Computed values

We ran PET-OMAD-S (machine-learned potential) on Pb₃CdSSe₃ [R3m] (+2% biaxial strain in the (0001) plane) and found that its E_strained − E_unstrained is 4.222 meV/atom and its average in-plane stress (σxx + σyy)/2 (tensile > 0) is 1.265 GPa.
We ran DFT-HSE06 on CuMg4AsS3 [P3m1] and found that its average volume per atom is 21.9 Å³ per atom.
When RbLiMnO3 [P-1] is calculated with r2SCAN+U, the crystallographic density Dx is 3.97 g/cc.
When GaAlSb2 [P-4m2] (+1.2% biaxial strain in the (001) plane) is calculated with DFT-r2SCAN, the harmonic mean of the directional hole effective masses is 0.121 m₀, the E_strained − E_unstrained is 2.217 meV/atom and the average in-plane stress (σxx + σyy)/2 (tensile > 0) is 1.025 GPa.
We ran DFT-PBEsol on AlB₂N₂P [I-4m2] (-2.4% uniaxial strain along [100]) (remark: doubtful) and found that its c-axis phonon thermal conductivity κph at T = 300 K is 69.18 W/mK.
When Bi2InO4Br [P4/mmm] is calculated with r2SCAN, with polar phonons by Feynman's polaron, the Fröhlich polaron mass for electrons is 0.332 m₀.
We ran r2SCAN+rVV10 on a two-dimensional (2D) nanosheet of ZrSSe (remark: doubtful) and found that its ionisation energy is 6.26 eV.
We ran DFT-r2SCAN on YSbTe [Pnma] and found that its K0 is 62 GPa.
We ran DFT-PBE on Zn₃CdSe₄ [P-43m] and found that its average volume per atom is 25.0 Å³ per atom.
We ran rVV10 on a sheet of MnSb2F12 [P-1] (2 layers) and found that its energy of cleavage is 0.27 J m⁻².
We ran DFT-r2SCAN on V3O7 [P63/m] and found that its K0 is 43 GPa.
Experimentally, SnS2 (P-3m1) has a smallest direct gap of 2.88 eV (CdI2 type (C6), direct transition, optical absorption). We ran GW (G₀W₀@PBE) on 2H-SnS2 [P-3m1] and found that its calculated minimum direct band gap is 2.453 eV.
Experimentally, SnI2 (layered 2H-PbI2 type (1T) monolayer, P-3m1) has a band gap of 2.9 eV (monolayer, film, scanning tunnelling spectroscopy). When SnI₂ [R-3m] is calculated with DFT-HSE06, the calculated Eg^dir is 2.32 eV.
When KTa(PO₄)₂ [P-3] is calculated with DFT-r2SCAN, the crystallographic density Dx is 3.78 g/cc, the energy above the convex hull of competing phases is -2 meV/atom and the crystal binding energy relative to isolated atoms is 5.85 eV atom⁻¹.
We ran DFT-r2SCAN on MgWN2 [P63/mmc] and found that its ΔHf is -1.07 eV atom⁻¹.
When Sc₃CSb [Pm-3m] is calculated with DFT-r2SCAN, the crystallographic density Dx is 4.85 g/cc, the energy above the convex hull of competing phases is -13 meV/atom, the crystal binding energy relative to isolated atoms is 5.34 eV atom⁻¹ and the total density of states (TDOS) at EF is 0.59 per eV per atom.
When Cs₂W₂O₇ [Cmce] is calculated with DFT-r2SCAN, the average volume per atom is 20.7 Å³ per atom.
We ran r2SCAN+rVV10 on GaReCl₈ [Cmcm] and found that its average volume per atom is 25.9 Å³ per atom.
When V₃GaN [I4mm] is calculated with DFT-r2SCAN, the ΔHf is -0.58 eV atom⁻¹.
When GaAlF₆ [Imma] is calculated with r2SCAN+rVV10, the energy above the convex hull of competing phases is 40 meV/atom.
We ran DFT-r2SCAN on Sr4TlGe3 [Imm2] and found that its ΔHf is -0.64 eV atom⁻¹.
As measured, RbBr (rock salt, Fm-3m) at ambient pressure has a band gap of 7.2 eV (mostly low-temperature values). We ran rSCAN on rock-salt RbBr [Fm-3m] (at 1.5 GPa) and found that its calculated minimum direct band gap is 5.063 eV.
We ran PET-MAD on the ThIrSn (11-21) surface [P-62m] and found that its non-dissociative CH₄ adsorption energy for structures optimised and evaluated with a machine-learning interatomic potential is -0.50 eV and its machine-learned force field (MLFF) energy of side-by-side CH₄ dissociation products at MLFF-optimized geometries is -0.36 eV.
When LaIrAl [Pnma] is calculated with DFT-r2SCAN, the average volume per atom is 21.0 Å³ per atom.